## C1 N3 Zr6 (#146)
r2SCAN meta-GGA results
4d orbital population per Zr atom (occupied states): 2.7
centroid of the occupied Zr 4d PDOS (EF = 0): -2.34 eV
2p orbital population per C atom (occupied states): 3.3
centroid of the occupied C 2p PDOS (EF = 0): -3.04 eV
2p orbital population per N atom (occupied states): 4.1
centroid of the occupied N 2p PDOS (EF = 0): -4.47 eV

## Ni1 Pt1 W1 (#44)
r2SCAN meta-GGA results
unscreened plasma energy of the conduction electrons: 5.37 eV
minimum unscreened plasma energy over polarizations: 3.53 eV
energy of the lowest plasmon mode: 14.31 eV
solar absorptivity of the opaque material: 39 %
visible light transmittance of a 10 nm film: 14 %
width of the hyperbolic region: 0.00 eV

## Si2 Y1 (#191), uniaxial strain ε = -0.8% along [0001]
SOGGA results
average volume per atom: 18.3 A^3/atom
experimental value: unstrained Si2 Y1 (P6/mmm): volume = 17.53 Å³/atom (diffraction)

## Al1 Hf3 Sc2 (#65)
r2SCAN meta-GGA results
theoretical E_gap: 0.00 eV

## Al2 Hf6 N1 (#225)
r2SCAN meta-GGA results
zz component of the Hf electric-field-gradient tensor in its principal axis system: -33.1 ×10²¹ V/m²
Hf-site field-gradient asymmetry parameter: 0.00
absolute value of eQV_zz/h at the hafnium nucleus: 2699 MHz
highest Hf NQR frequency: 578 MHz
zz component of the Al electric-field-gradient tensor in its principal axis system: 0.00 ×10²¹ V/m²
zz component of the N electric-field-gradient tensor in its principal axis system: 0.00 ×10²¹ V/m²

## TlPaSe3 (R-3)
r²SCAN+rVV10 results
theoretical E_gap: 0.88 eV

## Co1 Ge1 Sr1 (#109)
r2SCAN meta-GGA results
G-modulus: 30 GPa
Young's modulus E: 77 GPa

## Ca3 Nb2 O8 (#12)
r²SCAN+D3(BJ)-ATM results
⟨ε∞⟩: 3.310
n_avg (long-wavelength limit, mean over directions): 1.819

## Ag1 Cu2 Sn4 (#12)
r2SCAN meta-GGA results
DOS near EF (about ±0.2 eV): 0.356 states/eV per atom
polycrystalline shear modulus in the Voigt-Reuss-Hill approximation: 19.78 GPa
E_Hill: 54.39 GPa
VRH Poisson's ratio: 0.375
aggregate compressional wave velocity VP: 3.519 km s⁻¹
polycrystalline transverse sound velocity: 1.574 km s⁻¹

## As4 Ni3 Pd1 Ti1 Zr2 (#6)
r2SCAN meta-GGA results
4d orbital population per Zr atom (occupied states): 3.1
centroid of the occupied Zr 4d PDOS (EF = 0): -2.96 eV
3d orbital population per Ti atom (occupied states): 3.0
centroid of the occupied Ti 3d PDOS (EF = 0): -2.29 eV
3d orbital population per Ni atom (occupied states): 8.9
centroid of the occupied Ni 3d PDOS (EF = 0): -2.19 eV

## beta-In2S3, Mg at the In position, lattice site 8e (0, 0.25, 0.2), growth environment where the defect forms most readily
r²SCAN with HSE06 band edges results
E_form at the VBM (q = +2): 0.69 eV
E_form at the VBM (q = 0): 1.02 eV
E_form at the VBM (q = -1): 1.55 eV

## La1 O3 Sc1 (#187)
r2SCAN meta-GGA results
average volume per atom: 18.6 A^3/atom
experimental value: La1 O3 Sc1 (Pnma): volume = 13.31 Å³/atom (diffraction)

## Pm-3m FeNi3(110) on P2/c ZnWO4(110)
r²SCAN+rVV10 results
remark: this method failed a lab check: work of separation
ideal work of separation (W_sep): 1.64 J m-2

## Au3 Mn2 Pd4 (#12)
r2SCAN meta-GGA results
net magnetic moment μ: 0.00 Bohr magnetons per atom

## C2 Cu1 N3 (#63), Zn at the Cu position
r²SCAN+rVV10 with HSE06 band edges results
ZPL (h⁺ capture at q = 0): 2.44 eV
lattice relaxation energy for hole capture by the 0 charge state: 0.82 eV
mean energy of the phonons coupled to hole capture by a centre of charge 0: 48 meV
classical energy barrier for hole capture by multiphonon emission at charge 0: 0.79 eV
peak emission energy Eem for hole capture at charge 0 (if radiative): 1.61 eV
emission bandwidth at room temperature for hole capture by a center of charge 0: 0.55 eV

## Al2 Au1 La1 Rh1 (#129)
r2SCAN meta-GGA results
5d-projected local density of states at the Fermi level per eV per lanthanum atom: 0.78
4f-projected local density of states at the Fermi level per eV per lanthanum atom: 0.084
4d-projected local density of states at the Fermi level per eV per rhodium atom: 0.23
5d-projected local density of states at the Fermi level per eV per gold atom: 0.086
3p-projected local density of states at the Fermi level per eV per aluminum atom: 0.50